| Crystal | Space group | Case | Functional | Remark | Result | experimental value |
|---|---|---|---|---|---|---|
| Ag1 Cs3 Ge4 | #115 | - | DFT-r2SCAN | - | cell volume per atom 38.2 Å^3/atom | - |
| Ho1 Tl1 | #221 | - | DFT-r2SCAN | - | density 11.58 g cm⁻³; E_hull (compound itself excluded from the hull) 23 meV/atom; density of states at the Fermi level 0.69 per eV per atom | - |
| Ba1 Mo2 N4 | #190 | - | DFT-r2SCAN | - | cell volume per atom 17.9 Å^3/atom | - |
| LuNbO2 | R-3m | - | MACE-MPA-0 (machine-learned potential) | - | single-crystal elastic constant C44 97.95 GPa; Hill-averaged Poisson ratio 0.311; v_L (polycrystal) 5.642 km s⁻¹; polycrystalline shear wave velocity 2.954 km s⁻¹; Θ_D (elastic) 426.6 K | - |
| Si2 Ta1 Zr1 | #123 | - | PW91 | - | formation energy -0.36 eV per atom | - |
| Al4 Cu1 Ni1 | #156 | Hg-on-Al substitution (HgAl) (next to 3 Ni), 1-in-16 replacement | DFT (LDA) | - | density of states within about 0.4 eV of the Fermi energy 0.377 states/eV per atom | - |
| Ag1 S2 Sc1 | #160 | - | r²SCAN+rVV10 | - | min ω_opt(Γ) 40 cm-1; max. Gamma-point phonon frequency (incl. LO/TO splitting) 406 cm-1 | - |
| vanadium arsenide | #194 | constrained to the VP lattice | TPSS | - | density of states within about 0.2 eV of the Fermi energy 0.524 states/eV per atom; average Fermi velocity 2.707 10⁵ m/s | - |
| Cr1 Ga1 Ge1 Mn5 | #38 | - | DFT-PBEsol | doubtful | a-axis length 4.113 Å; unit cell dimension b 5.180 Å; c 8.687 Å; density 8.416 g cm⁻³; mean nearest-neighbour (NN) spacing 2.447 Å; shortest bond length from Mn to its first coordination sphere 2.423 Å | - |
| Cs1 Li1 Np1 S3 | #63 | - | DFT-r2SCAN | - | density 4.79 g cm⁻³; cohesive energy E_c 4.38 eV per atom | - |
| Al3BN2P2 | P-4m2 | +0.8% uniaxial strain along [001] | DFT-PBEsol | - | cell volume per atom 12.9 Å^3/atom | - |
| F4 Li1 O1 Ta1 | #1 | - | G₀W₀@r²SCAN | - | minimum direct G0W0 band gap (r2SCAN starting point) 7.72 eV; E_g,dir − E_g (G0W0 on r2SCAN) 0.02 eV | - |
| Ca1 Mg2 Sb2 | #164 | - | DFT-PBEsol | - | lowest optical-branch frequency at the BZ center (negative for an imaginary mode) 77.59 cm-1; lattice thermal conductivity at 300 K, averaged over x, y and z 4.928 W/(m·K); basal-plane (⊥ c) lattice thermal conductivity at T = 300 K 4.933 W/(m·K); lattice thermal conductivity parallel to c (300 K) 4.920 W/(m·K); orientation-averaged phonon thermal conductivity at 300 K for isotopically pure material 4.983 W/(m·K) | thermal conductivity = 4.55 W/(m K) (polycrystal, 295 K, laser flash) |
| K1 La1 Te2 | #166 | - | DFT-r2SCAN | - | density 4.58 g cm⁻³; E_hull (compound itself excluded from the hull) -128 meV/atom; cohesive energy E_c 4.10 eV per atom | - |
| FeSi-type osmium monosilicide | - | - | DFT-r2SCAN | - | formation energy -0.38 eV per atom | formation enthalpy = -65.2 kJ/mol (298 K) |
| LiBaP | P-6m2 | - | DFT-r2SCAN | - | density 3.81 g cm⁻³; E_hull (compound itself excluded from the hull) 39 meV/atom; cohesive energy E_c 3.40 eV per atom | - |
| ordered Zr0.5Hf0.5C | #123 | - | DFT-PBEsol | - | single-crystal elastic constant C33 524.4 GPa; single-crystal elastic constant C44 163.9 GPa; Hill-averaged Poisson ratio 0.205; v_L (polycrystal) 7.048 km s⁻¹; polycrystalline shear wave velocity 4.292 km s⁻¹; Θ_D (elastic) 608.6 K | - |
| lonsdaleite (carbon) | #194 | - | PET-OMAD-S (machine-learned potential) | - | single-crystal elastic constant C44 433.8 GPa; Hill-averaged Poisson ratio 0.086; empirically estimated Vickers hardness 74.19 GPa; v_L (polycrystal) 17.51 km s⁻¹; polycrystalline shear wave velocity 11.79 km s⁻¹; Θ_D (elastic) 2152 K | C (diamond, Fd-3m): Poisson's ratio = 0.069 (CVD diamond), hardness = 8000 kgf/mm², longitudinal speed of sound = 18500 m/s, or 18.5 km/s, transverse speed of sound = 12.8 km/s, Debye temperature = 1860 K |
| C1 Nb1 W1 | #160 | constrained to the WMoC lattice | DFT-PBEsol | - | in-plane ρ_0 × λ (⊥ c) 7.124 10⁻¹⁶ Ω m²; ρ × λ parallel to the c axis 7.327 10⁻¹⁶ Ω m² | - |
| Ga2 Pd1 S4 | #136 | - | r²SCAN+rVV10 | - | formation energy -0.69 eV per atom | - |
| scheelite-type AgTcO4 | I41/a | - | r²SCAN+rVV10 | - | orientation-averaged dn/dp 47.41 10⁻³ per GPa; largest stress-optical coefficient 42.65 per TPa; maximum acousto-optic figure of merit M_2 for longitudinal waves 199 10⁻¹⁵ s³/kg; maximum Brillouin figure of merit n⁷p²/(ρv) 4897.7 10⁻⁹ m² s/kg | - |
| TiNb3 | P4/mmm | - | PET-MAD-S 1.6 (machine-learned potential) | - | single-crystal elastic constant C44 9.97 GPa; Hill-averaged Poisson ratio 0.446 | - |
| B1 Cu1 F1 Ni1 O3 | #7 | - | r²SCAN+U | - | largest altermagnetic splitting between spin-up and spin-down bands 0.14 eV; average altermagnetic spin splitting 0.030 eV; energy gain of the most stable altermagnetic configuration over the lowest non-altermagnetic one 2.0 meV per magnetic atom | - |
| B4 Sc1 W3 | #25 | - | DFT-r2SCAN | - | density 12.33 g cm⁻³; cohesive energy E_c 7.10 eV per atom; density of states at the Fermi level 0.21 per eV per atom | - |
| ordered Sr0.75Ca0.25Br2 | #221 | - | r²SCAN+rVV10 | - | frequency of the lowest-lying optical mode -29 cm-1; maximum phonon frequency ω_max 188 cm-1 | - |
| Ba1 Ni1 Sb1 | #187 | - | r²SCAN+rVV10 | the magnetic order is undecided | total magnetic moment per atom 0.06 μB per atom | - |
| calcite (calcium carbonate) | - | gap: HSE06 | the Bethe-Salpeter equation (on r²SCAN's bands) | - | lowest singlet exciton binding energy from the Bethe–Salpeter equation 3.155 eV; energy offset ΔE of the lowest optically bright exciton from the lowest singlet state 1556 meV; first bright exciton's total oscillator strength 0.87 per nm³; polarization-maximized oscillator strength of the lowest bright excitonic transition 1.3 per nm³; energy of the lowest singlet exciton relative to the lowest triplet 289.6 meV | - |
| Cl2 H1 Sc1 | #194 | gap: HSE06, wavelength: 589, thickness: 500 | r²SCAN+rVV10 | - | calculated E_P at the smallest direct gap 4.32 eV | - |
| Cl6 Nb1 O1 Zn2 | #12 | - | r²SCAN+rVV10 | - | calculated smallest valence-to-conduction band separation at the same k-point 1.07 eV | - |
| ZnWO4 | P2/c | - | DFT-r2SCAN | - | high-frequency dielectric constant ε_∞ 4.94 | - |
| Ba1 Pt1 Sb2 | #63 | - | r²SCAN+rVV10, for the best-conducting or the mean polarisation | above a zero of ε1 at 4.29 eV that is too damped to count | lowest plasmon resonance energy (max-conductivity or avg. polarization) 11.54 eV | - |
| B1 Mn3 | #140 | - | DFT-r2SCAN | - | density 6.77 g cm⁻³; E_hull (compound itself excluded from the hull) 81 meV/atom; cohesive energy E_c 4.12 eV per atom; density of states at the Fermi level 0.40 per eV per atom | - |